When LiInC [F-43m, No. 216] is calculated with TM, the average volume per atom is 12.8 A^3/atom. When CoPtNi3Al5 [I4mm, No. 107] is calculated with DFT (r2SCAN), the average volume per atom is 12.2 A^3/atom. We ran r2SCAN+rVV10 on Ag2HgI4 [P-42m, No. 111] and found that its average volume per atom is 36.6 A^3/atom. When it is measured, the volume is 36.41 Å³/atom (diffraction). We ran DFT (r2SCAN) on Sc3ZrIn4 [Pmma] and found that its average volume per atom is 22.2 A^3/atom. When AgCuAl2Te4 [I-4, No. 82] is calculated with hybrid DFT (HSE06), the average volume per atom is 29.2 A^3/atom. When C3H6N10Te3 [P1, No. 1] (2 GPa) is calculated with r2SCAN+D3(BJ), the average volume per atom is 11.8 A^3/atom. When Nb3NiO8 [Cm, No. 8] is calculated with DFT (PBEsol), the average volume per atom is 12.9 A^3/atom. When Pd5In2Cu [I4/mmm] is calculated with hybrid DFT (HSE06), the average volume per atom is 15.7 A^3/atom. We ran Tersoff (force field) on Ge3Si11 [R3m, No. 160] and found that its average volume per atom is 20.6 A^3/atom. When AgBGeO4 [I-4, No. 82] is calculated with DFT (PBEsol), the average volume per atom is 11.8 A^3/atom. We ran DFT (r2SCAN) on Ti4Mg3 [P6/mmm, No. 191] and found that its average volume per atom is 18.7 A^3/atom. We ran r2SCAN+rVV10 on NbSiSb [P4/nmm, No. 129] (spin-paired calculation) and found that its average volume per atom is 18.1 A^3/atom. We ran DFT (r2SCAN) on IrZn2 [P4/mmm] and found that its average volume per atom is 16.7 A^3/atom. We ran DFT (PBEsol) on V2Ga3 [C2/m, No. 12] and found that its average volume per atom is 14.1 A^3/atom. When ZrFeAl [Amm2, No. 38] is calculated with DFT (r2SCAN), the average volume per atom is 16.2 A^3/atom. When CoNiVSi3 [I2_12_12_1, No. 24] is calculated with r2SCAN+rVV10, the average volume per atom is 12.9 A^3/atom. When laitakarite (Bi4Se3) [R-3m] is calculated with r2SCAN+rVV10, the average volume per atom is 30.6 A^3/atom. As measured, Bi4Se3 (R-3m) has a volume of 30.08 Å³/atom (diffraction). When NiAl3SiN5 [P2_1, No. 4] is calculated with DFT (r2SCAN), the average volume per atom is 10.3 A^3/atom. We ran DFT (r2SCAN) on Y4CoGa [C2/c] and found that its average volume per atom is 26.1 A^3/atom. We ran DFT (r2SCAN) on BaSrAuGeSi2 [Fmmm, No. 69] and found that its average volume per atom is 25.5 A^3/atom. When Ti4Co25 [I-43m, No. 217] is calculated with DFT (r2SCAN), the average volume per atom is 11.4 A^3/atom. We ran HSEsol on CsNa2Sb [R-3m, No. 166] and found that its average volume per atom is 37.3 A^3/atom. We ran hybrid DFT (HSE06) on Lu [P63/mmc] (+1% biaxial strain in the (11-20) plane) and found that its average volume per atom is 30.9 A^3/atom. Measurements on unstrained Lu (P63/mmc) find a volume of 29.69 Å³/atom (diffraction). We ran r2SCAN+D3(BJ) on CdO [Fm-3m, No. 225] and found that its average volume per atom is 13.0 A^3/atom. Experimentally, it has a volume of 12.95 Å³/atom (diffraction).